formula  symmetry  functional  remark  result  observed
Zr5AgPb3  P63/mcm  r²SCAN  -  hull distance 0.0 meV per atom; energy of cohesion 4.76 eV atom⁻¹; DOS(EF) 0.82 per eV per atom; band-structure Sommerfeld coefficient γ_band 17.46 mJ/(mol K²); theoretical density 9.75 g/cc; formation energy E_f calculated with spin–orbit coupling (SOC) -0.355 eV atom⁻¹  -
Cu8PdSc3  P3m1  r²SCAN  -  hull distance 22 meV per atom; energy of cohesion 4.24 eV atom⁻¹; DOS(EF) 0.62 per eV per atom; band-structure Sommerfeld coefficient γ_band 17.5 mJ/(mol K²); theoretical density 7.35 g/cc  -
Au4Ca2Zn5  Fmmm  r²SCAN  -  hull distance 23 meV per atom; energy of cohesion 2.78 eV atom⁻¹; DOS(EF) 0.47 per eV per atom; band-structure Sommerfeld coefficient γ_band 12.1 mJ/(mol K²); theoretical density 9.34 g/cc; formation energy E_f calculated with spin–orbit coupling (SOC) -0.502 eV atom⁻¹  -
TiV3  Cmcm  PBEsol+DMFT  -  electronic specific heat coefficient 21.940 mJ/(mol K²)  V0.75Ti0.25 (alloy, bcc, Im-3m): Sommerfeld coefficient = 10.6 mJ/(mol K²) (normal state)
Au6Mg2Pt  C2/m  r²SCAN  -  hull distance 35 meV per atom; energy of cohesion 3.67 eV atom⁻¹; DOS(EF) 0.28 per eV per atom; band-structure Sommerfeld coefficient γ_band 5.85 mJ/(mol K²); theoretical density 15.45 g/cc; formation energy E_f calculated with spin–orbit coupling (SOC) -0.379 eV atom⁻¹  -
amorphous H-B-N-C (20 at.% B, 18 at.% N and 12 at.% C, balance H, density 2.376 g/cm³)  -  r2SCAN+rVV10  a learned potential made the glass; the glass is under strong stress  vibrational entropy at 300 K 0.470 k_B per atom; zero-point energy 243 meV per atom  -
Al4Cu8Y  I4/mmm  r²SCAN  -  hull distance 72 meV per atom; energy of cohesion 4.07 eV atom⁻¹; DOS(EF) 0.36 per eV per atom; band-structure Sommerfeld coefficient γ_band 11.0 mJ/(mol K²); theoretical density 6.47 g/cc  -
GaPdV2  P4/mmm  r²SCAN  -  hull distance 28 meV per atom; energy of cohesion 4.43 eV atom⁻¹; DOS(EF) 0.47 per eV per atom; band-structure Sommerfeld coefficient γ_band 4.44 mJ/(mol K²); theoretical density 8.12 g/cc  -
Ga2O9SbSr3  P-3m1  r²SCAN  -  hull distance 59 meV per atom; energy of cohesion 4.98 eV atom⁻¹; DOS(EF) 0.22 per eV per atom; band-structure Sommerfeld coefficient γ_band 7.8 mJ/(mol K²); theoretical density 6.09 g/cc; formation energy E_f calculated with spin–orbit coupling (SOC) -2.370 eV atom⁻¹  -
GeHf2Sb3  P-4m2  r²SCAN  -  hull distance 4 meV per atom; energy of cohesion 4.53 eV atom⁻¹; DOS(EF) 0.32 per eV per atom; band-structure Sommerfeld coefficient γ_band 4.56 mJ/(mol K²); theoretical density 9.87 g/cc; formation energy E_f calculated with spin–orbit coupling (SOC) -0.492 eV atom⁻¹  -
CoTeY4  Pnma  r²SCAN  -  hull distance 46 meV per atom; energy of cohesion 4.45 eV atom⁻¹; DOS(EF) 0.49 per eV per atom; band-structure Sommerfeld coefficient γ_band 6.96 mJ/(mol K²); theoretical density 5.71 g/cc; formation energy E_f calculated with spin–orbit coupling (SOC) -0.536 eV atom⁻¹  -
V3Nb3Pt2  R32  PBEsol+DMFT  -  electronic specific heat coefficient 45.088 mJ/(mol K²)  -
CrRh2Ti3  Cmmm  r²SCAN  -  hull distance 9 meV per atom; energy of cohesion 5.33 eV atom⁻¹; DOS(EF) 0.36 per eV per atom; band-structure Sommerfeld coefficient γ_band 5.10 mJ/(mol K²); theoretical density 7.79 g/cc  -
ScTi2N3  P-3m1  r2SCAN, harmonic, at constant volume  -  isochoric heat capacity at 298 K from r2SCAN harmonic lattice dynamics 109.2 J/(mol K)  -
Al4CO4  Cmc21  r²SCAN  -  vib. entropy (50 K) 2.7 J/(mol K); vib. entropy (100 K) 17.1 J/(mol K); vib. entropy (200 K) 62.1 J/(mol K); vib. entropy (298 K) 109.8 J/(mol K); vib. entropy (600 K) 230.4 J/(mol K); vib. entropy (1000 K) 334.8 J/(mol K)  -
Li3Gd(BO3)2  P21/c  r²SCAN  -  vib. entropy (50 K) 8 J/(mol K); vib. entropy (100 K) 37 J/(mol K); vib. entropy (200 K) 109 J/(mol K); vib. entropy (298 K) 178 J/(mol K); vib. entropy (600 K) 336 J/(mol K); vib. entropy (1000 K) 474 J/(mol K)  -
GeIn2Pd3  P6/mmm  PBEsol+DMFT  -  electronic specific heat coefficient 8.022 mJ/(mol K²)  -
PdTe2  P-3m1  PBEsol+DMFT  -  electronic specific heat coefficient 3.549 mJ/(mol K²)  Sommerfeld coefficient = 6 mJ/(mol K²) (from 0.4 to 3 K, from the normal state's heat capacity, on a single crystal)
AlAuNb  P63/mmc  PBEsol+DMFT  -  electronic specific heat coefficient 6.300 mJ/(mol K²)  -
BaCu6P2  P4/mmm  r2SCAN, harmonic  -  r2SCAN ratio of the top to the bottom of the first phonon gap (1 if gapless) 1.08; ZPVE (r²SCAN) 30.8 meV per atom; r2SCAN phonon entropy Sph(298 K) 318.6 J/(mol K)  -
O8W2Zr  C2/m  r2SCAN+rVV10  -  vib. entropy (50 K) 23 J/(mol K); vib. entropy (100 K) 69 J/(mol K); vib. entropy (200 K) 160 J/(mol K); vib. entropy (298 K) 233 J/(mol K); vib. entropy (600 K) 393 J/(mol K); vib. entropy (1000 K) 524 J/(mol K)  O8W2Zr (P213): standard entropy = 253 J/(mol K) (298 K)
amorphous Ge0.23Te0.3Se0.47  -  r2SCAN+rVV10  a learned potential made the glass  vibrational entropy at 300 K 5.23 k_B per atom; zero-point energy 24.9 meV per atom  -
Ir2Ge5  C2/c  r2SCAN, harmonic  -  r2SCAN ratio of the top to the bottom of the first phonon gap (1 if gapless) 1.04; ZPVE (r²SCAN) 29.0 meV per atom; r2SCAN phonon entropy Sph(298 K) 242.9 J/(mol K)  -
NaPb2MnBr8  P2/m  r2SCAN+U+rVV10  -  hull distance 76 meV per atom; DOS(EF) 0.30 per eV per atom; band-structure Sommerfeld coefficient γ_band 8.6 mJ/(mol K²); theoretical density 4.96 g/cc; formation energy E_f calculated with spin–orbit coupling (SOC) -1.021 eV atom⁻¹  -